Simulation summary

Calculations on Mg$_{14}$GaSn [Amm2, #38] with r2SCAN meta-GGA yield a Sn 5p electron count per atom (filled states) of 3.8 and an occupied Sn 5p band center relative to the Fermi level of -3.02 eV.
Calculations on ZnMo$_2$O$_7$ [P2$_1$, #4] with r2SCAN meta-GGA yield a frequency of the most intense Raman mode of 977 cm-1, a percentage share of the strongest Raman line in the spectrum's area of 19, a scattering efficiency of the strongest Raman-active phonon of 240 ×10⁻⁹ per cm per sr, a Raman efficiency (total) of 1300 ×10⁻⁹ per cm per sr and an average ion-clamped dielectric constant of 3.13.
With r2SCAN+rVV10, we obtain for C$_{12}$H$_{28}$O$_4$P$_2$PtS$_4$ [P$\bar{1}$, #2] an energy above the convex hull of 72 meV per atom, a cohesive energy E$_c$ of 4.20 eV per atom, a ρ$_{calc}$ of 1.96 g/cc and a formation enthalpy with spin-orbit coupling of -0.382 eV per atom.
With r2SCAN+rVV10, we obtain for Pbcm PbO(100) on Fm-3m Ba2MgWO6(111) a work of separation per unit area of 0.728 J/m2, a minimum atom–atom distance between film and substrate of 2.00 angstrom and a potential step due to the interface dipole of 0.937 eV.
Calculations on the (100) surface of Ga5PAs4 [I-4m2] (7.9 Å film) with HSE12s yield an E$_{vac}$ − E$_{CBM}$ of 3.85 eV.
With r2SCAN meta-GGA, we obtain for LaBi$_3$Mn$_4$O$_{12}$ [Pm, #6] a net spin moment with SOC of 15.97 μB per formula unit.
Calculations on L12 LaPd$_3$ [Pm$\bar{3}$m, #221] with PET-OMATPES (a learned potential that was trained on r2SCAN), at its own relaxed structure and not DFT's yield an atomic volume of 18.6 A^3/atom. Measurements on it find a volume of 18.89 Å³/atom (diffraction).
With r2SCAN meta-GGA, we obtain for the (111) surface of Co2TiGa [Fm-3m] (ending in half a plane of Ti over Co) an electron work function of 3.25 eV.
Calculations on NbMnGe [Pnma, #62] with r2SCAN meta-GGA yield a magnetic moment at the Nb site of -0.33 μ_B, a magnetic moment at the Mn site of 2.79 μ_B and a magnetic moment at the Ge site of -0.05 μ_B.
Calculations on the (10-12) surface of Ba3SbBO3 [P63/mmc] with band alignment in G0W0 (on r2SCAN's bands) (remark: about 0.8 eV more on a face of like energy) yield an IP (G0W0, most stable surface) of 3.39 eV and a surface electron affinity from one-shot GW of 0.41 eV.
With r2SCAN meta-GGA, we obtain for sigma-Nb$_2$Pt an avg. Bader vol. (Nb) of 15.0 Å^3 and an avg. Bader vol. (Pt) of 20.9 Å^3.
Calculations on Si$_7$C [Amm2, #38] (-2% biaxial strain in the (010) plane) with Tersoff (force field) yield an atomic volume of 16.7 A^3/atom.
With r2SCAN meta-GGA, we obtain for MgAl$_6$SiAs$_8$ [Pmn2$_1$, #31] an atomic volume of 23.0 A^3/atom.
Calculations on CrP$_2$Se$_6$ [R3, #146] with r2SCAN meta-GGA yield a largest atomic magnetic moment of 2.73 μ_B, a magnetization of 0.10 T, an absolute DOS spin polarization at E$_F$ of 100 % and an energy of the lowest non-ferromagnetic order relative to the ferromagnetic state of 8 meV per magnetic atom.
With r2SCAN meta-GGA, we obtain for Zn$_8$In$_3$Ga$_5$O$_{20}$ [P1, #1] a modulus of elasticity in shear of 53 GPa and an E-modulus of 145 GPa.
With r2SCAN meta-GGA, we obtain for In$_2$AlN$_2$ [P2$_1$, #4] a formation enthalpy of -0.64 eV per atom.